At the r2SCAN+U level, Fr₂NpO₃ (francium neptunium oxide) (space group Cmc2₁, #36) shows an E_hull of 0.0 meV per atom and a crystallographic density Dx of 8.04 g/cm³.

According to r²SCAN, TiCrP (titanium chromium phosphide) (space group P-62m, #189) has an orientation-averaged linear expansion coefficient α(300 K) of 10.9 ppm/K, a direction-averaged linear thermal expansivity at room temperature from a full quasi-harmonic calculation of 11.9 ppm/K, an electronic thermal expansion coefficient αel of 0.1 ppm/K, a thermodynamic Gruneisen parameter (300 K) of 2.23, a thermal pressure coefficient γV at room temperature of 6.3 MPa/K and a relative volume increase due to zero-point motion of 0.72 % of volume.

At the PET-OMAD-S (machine-learned potential) level, the W-Pd-Cd compound WPd₂Cd (space group R-3m, #166) shows a ΔEf of -0.1 eV atom⁻¹.

At the r²SCAN level, Nb₁₀Ge₆B (space group P-31m, #162) shows a density of electronic states at εF of 0.40 per eV per atom.

At the r²SCAN level, the 57Fe Mössbauer spectrum of Yb₄Mg₄Fe₃H₂₂ (ytterbium magnesium iron hydride) (space group P-43m, #215) shows a Fe Mössbauer isomer shift with respect to α-iron of 0.00 mm/s, a quadrupole splitting ΔEQ of Fe of 0.12 mm/s, a principal component of the electric field gradient at the iron site of 0.74 ×10²¹ V/m² and an electric field gradient asymmetry η at the iron nucleus of 0.00.

According to r²SCAN, SrBi₂Mo₄O₁₆ (strontium bismuth molybdenum oxide) (space group C2/c, #15) has a bulk elastic modulus of 49 GPa.

At the r²SCAN level, a neutral C vacancy in Ag2CO3 (space group P21/m) (C-rich) shows a formation energy without structural relaxation of 9.08 eV.

According to PBEsol, In₃AlN₃Sb (space group R3m, #160) has a frequency of the lowest Γ-point optical mode (negative values denote imaginary frequencies) of 22.50 1/cm.

According to phonons alone in r2SCAN, at 300 K, the Rh-Ga compound RhGa₅ (space group I4/mcm, #140) has an electron MFP at room temperature from r²SCAN of 3.1 nm.

According to r²SCAN, SrPtGeO₅ (space group C2/c, #15) has a Pt 5d orbital occupancy per atom of 7.6, a centroid of the occupied Pt 5d PDOS (E_VBM = 0) of -4.45 eV, a Ge 4s orbital occupancy per atom of 0.6, a centroid of the occupied Ge 4s PDOS (E_VBM = 0) of -9.23 eV, a Ge 4p orbital occupancy per atom of 1.0 and a centroid of the occupied Ge 4p PDOS (E_VBM = 0) of -6.10 eV.

According to HSE06+BSE, Mg₂RuH₆ (magnesium ruthenium hydride) (space group Fm-3m, #225) has a BSE refractive index at 589 nm of 2.408.

According to PET-OMat-S (machine-learned potential), Y₃ZnAl₃Si₂ (yttrium zinc aluminum silicide) (space group P-62m, #189) has a volume of 20 A^3/atom.

At the QSGW with the vertex level, CaAg₂Te₂ (calcium silver telluride) (space group P-3m1, #164) shows an Eg (QSGW with vertex corrections) of 2.15 eV and a minimum direct band gap from QSGW with vertex corrections of 2.15 eV.

At the r²SCAN level, Cu2ScGaO4 (space group P-3m1) shows a mean Bader effective charge QB of Cu of 0.58 e, a mean Bader effective charge QB of Sc of 2.06 e, a mean Bader effective charge QB of Ga of 1.98 e and a mean Bader effective charge QB of O of -1.30 e.

At the r²SCAN level, the Hf-Zr-Ta compound HfZrTa₄ (space group F-43m, #216) shows a mean atoms-in-molecules (AIM) basin volume for Hf of 16.9 Å3, a mean atoms-in-molecules (AIM) basin volume for Zr of 16.3 Å3 and a mean atoms-in-molecules (AIM) basin volume for Ta of 21.8 Å3.

According to r2SCAN (on a learned potential's structures, which DFT didn't relax again where its forces were small, with any size correction from that potential's own relaxations), orthorhombic CaTiO3 (space group Pnma) has a lowest energy barrier for long-range migration of interstitial Cu of 0.488 eV.

According to r²SCAN, BaFeTe3 (space group Pca21) has a net spin moment of 0.0 Bohr magnetons per atom.

At the r2SCAN+rVV10 shifted to the HSE06 gap level, CH₃NH₃AsO₂·H₂O (space group P2₁, #4) shows a refractive index at 589 nm for light polarized at 22° to a of 1.61, a n(589 nm) at 17° from c of 1.67 and a RI at 589 nm (along b) of 1.67.

According to r²SCAN, defect chalcopyrite ZnAl₂Se₄ has an orientation-averaged linear expansion coefficient α(300 K) of 8.0 ppm/K, a linear thermal expansivity α averaged over the range 300–1000 K of 8.6 ppm/K, a direction-averaged linear thermal expansivity at room temperature from a full quasi-harmonic calculation of 8.2 ppm/K, a thermodynamic Gruneisen parameter (300 K) of 0.68, a thermal pressure coefficient γV at room temperature of 1.1 MPa/K and a relative volume increase due to zero-point motion of 0.42 % of volume.

At the r2SCAN+rVV10 level, MgZnSnSe₄ (magnesium zinc tin selenide) (space group I-4, #82) (at a temperature of 300 K) shows a median phonon mean free path for heat conduction of 71 nm, a median speed of heat-carrying phonons of 1.9 km s⁻¹ and a median phonon scattering time for heat-carrying modes of 34 ps.

At the vdW-DF3-opt1 level, CaSr₂Sb₂ (calcium strontium antimonide) (space group P-3m1, #164) shows a frequency of the lowest Γ-point optical mode (negative values denote imaginary frequencies) of 70.31 1/cm.

At the r2SCAN+rVV10 level, C₃H₉Br₃P₂ (space group P2₁/c, #14) shows a mean Bader effective charge QB of C of -0.75 e, a mean Bader effective charge QB of H of 0.09 e, a mean Bader effective charge QB of P of 1.37 e and a mean Bader effective charge QB of Br of -0.44 e.

At the HSE06 level, ScVF₇ (scandium vanadium fluoride) (space group Cmcm, #63) shows a magnitude of the largest V magnetic moment within atomic spheres of 0.75 Bohr magnetons.

At the r²SCAN level, the Nb-V-Mo compound NbV₂Mo₃ (space group P4/mmm, #123) shows a density of electronic states at εF of 0.64 per eV per atom.

According to r²SCAN, AgSbTeO₆ (space group P-31c, #163) has a hole effective mass in the ab plane of 2.2 m₀ and a hole eff. mass (c direction) of 1.4 m₀.

According to LAK, C15 NbCr2 (space group Fd-3m) (-0.8% uniaxial strain along [001]) has a volume of 14 A^3/atom. As measured, unstrained NbCr2 (Fd-3m) has a volume of 14.13 Å³/atom (diffraction).

At the r2SCAN with HSE06 band edges level, a magnesium-on-copper substitution (Mg_Cu) in Cu₃PSe₄ (space group I-42m, #121) (Wyckoff position 2a at (0, 0, 0), chemical potentials most favourable to the defect) (remark: further charges may be stable) shows a formation energy at the VBM for charge state +1 of 0.47 eV and a formation energy at the VBM for charge state 0 of 1.40 eV.

At the r²SCAN level, the Nb-Ni-Bi compound Nb₄NiBi₂ (space group I4/mcm, #140) shows a mean atoms-in-molecules (AIM) basin volume for Nb of 16.6 Å3, a mean atoms-in-molecules (AIM) basin volume for Ni of 13.3 Å3 and a mean atoms-in-molecules (AIM) basin volume for Bi of 29.7 Å3.

At the r2SCAN+D3(BJ) level, HfTaS₂Se₂ (space group P-3m1, #164) shows a unit cell dimension a of 3.557 Å and a c of 12.15 Å.

According to r²SCAN, CaCO₃-IIIb has a √⟨u_a²⟩ of Ca at 298 K of 0.087 Å, an rms vibrational amplitude of Ca in the b direction at 298 K of 0.085 Å, a u_rms of Ca along c at 298 K of 0.089 Å, a √⟨u_a²⟩ of C at 298 K of 0.083 Å, an rms vibrational amplitude of C in the b direction at 298 K of 0.085 Å and a u_rms of C along c at 298 K of 0.086 Å.

At the PBEsol level, Sr₂OI₂ (space group Ibam, #72) (+2% isotropic strain within the (100) plane) shows a volume of 31 A^3/atom. In experiments on unstrained Sr2OI2 (Ibam), the volume is 31.09 Å³/atom (173 K, diffraction).

According to r2SCAN+rVV10 with HSE06 band edges, a cubic TmAu(100)/γ-AgI(110) Schottky contact (remark: this method failed a lab check: a barrier's change between two metals on one substrate; 4f levels left out) has an electron Schottky barrier of 0.715 eV and a hole Schottky barrier of 1.56 eV.